{"formula": "triclinic V4CrMnO12", "sg": "P1, No. 1", "xc": "r²SCAN+U", "remark": "without LO-TO splitting", "highest zone-center phonon frequency [cm-1]": 935}
{"formula": "orthorhombic Zn3AuSc", "sg": "Imm2, No. 44", "xc": "DFT (r2SCAN)", "mean Bader basin volume (Sc) [Å³]": 11.7, "mean Bader basin volume (Au) [Å³]": 24.0, "mean Bader basin volume (Zn) [Å³]": 15.6}
{"formula": "orthorhombic SnGe3O8", "sg": "Immm, No. 71", "case": "antisite Ge on the Sn sublattice, in the growth regime where the defect forms most readily", "xc": "r²SCAN with HSE06 band edges", "remark": "further charges may be stable; Its formation energy is below zero at every Fermi level, so either the crystal takes up this defect in bulk, or a competing phase that would limit it isn't listed", "formation energy with Fermi level at valence band top (charge 0) [eV]": -0.48}
{"formula": "BiCr2O5", "sg": "P212121", "xc": "DFT (r2SCAN)", "magnetisation with spins free to turn [T]": 0.00, "net moment per magnetic atom with spins free to turn [μB]": 0.00}
{"formula": "orthorhombic Cu2CdSnS4 (CCdTS)", "sg": "Pmn21, No. 31", "case": "substitutional N impurity at the S site, 4b site (0.26, 0.15, 0.36)", "xc": "DD-RSH-CAM", "transition level above valence band (0/-1) [eV]": 1.22, "transition level below conduction band (0/-1) [eV]": 0.35}
{"formula": "black orthorhombic caesium lead iodide", "xc": "r²SCAN-L", "formation energy [eV/atom]": -1.16, "experiment": "formation enthalpy = -538.9 kJ/mol, or -1.117 eV/atom (solution calorimetry in DMSO)"}
{"formula": "rock salt indium monoselenide", "xc": "DFT (r2SCAN)", "unscreened plasma energy of free electrons [eV]": 6.53, "lowest plasmon [eV]": 1.91, "interband onset [eV]": 2.31, "width of clear window above plasmon [eV]": 0.41, "sunlight absorbed by an opaque piece [%]": 37, "daylight through a 10 nm film [%]": 82}
{"formula": "LaPdCrO6", "sg": "P-31c", "xc": "DFT (r2SCAN)", "field gradient Vzz (La) [×10²¹ V/m²]": -5.65, "field gradient's asymmetry (La)": 0.00, "quadrupole coupling size (La) [MHz]": 28.1, "highest NQR line (La) [MHz]": 6.03, "field gradient Vzz (Cr) [×10²¹ V/m²]": -7.84, "field gradient's asymmetry (Cr)": 0.00}
{"formula": "C16H16ClNO2", "sg": "P-1", "xc": "r²SCAN+rVV10", "electron mass (along a) [m_e]": 4.9}
{"formula": "orthorhombic Pd2MgCa2", "sg": "Immm, No. 71", "case": "(001)-plane biaxial strain: +2.4%", "xc": "AM05", "density of states within about 0.2 eV of the Fermi level [states/eV per atom]": 0.427}
{"formula": "2D heterostructure MgBr2/SnSe", "xc": "r²SCAN+rVV10", "binding energy [meV/Å²]": 12.2, "spacing [Å]": 3.62, "interface dipole [eV]": -0.151}
{"formula": "hexagonal PdAu", "sg": "P-6m2, No. 187", "xc": "DFT (LDA)", "volume [Å³/atom]": 15.5}
{"formula": "Tl2ThTe3", "sg": "C2/m", "xc": "Boltzmann equation in r²SCAN+rVV10", "share of the lattice thermal conductivity that is tunnelling between modes at 300 K by the Boltzmann equation in r2SCAN [%]": 14.00, "ratio of the best direction's lattice thermal conductivity to the worst's at 300 K by the Boltzmann equation in r2SCAN": 1.37, "lattice thermal conductivity in its worst direction at 300 K by the Boltzmann equation in r2SCAN [W/(m K)]": 0.64, "mean width of the phonons, as a share of their frequency, at 300 K by the Boltzmann equation in r2SCAN [%]": 4.00, "mean lattice thermal conductivity in r2SCAN with dispersion forces at 300 K [W/(m K)]": 0.70}
{"formula": "film of I4/mcm Nb5Si3 (110) on P42/mnm MgF2 (100)", "xc": "r²SCAN+rVV10", "shortest distance across [Å]": 2.15, "interface dipole [eV]": -0.25}
{"formula": "orthorhombic GdBaLiS3", "sg": "Cmcm, No. 63", "xc": "hybrid DFT (HSE06)", "calculated least direct gap [eV]": 2.77}
{"formula": "Zn4InGaO7", "sg": "P63/mmc", "xc": "DFT (r2SCAN)", "bulk modulus [GPa]": 164}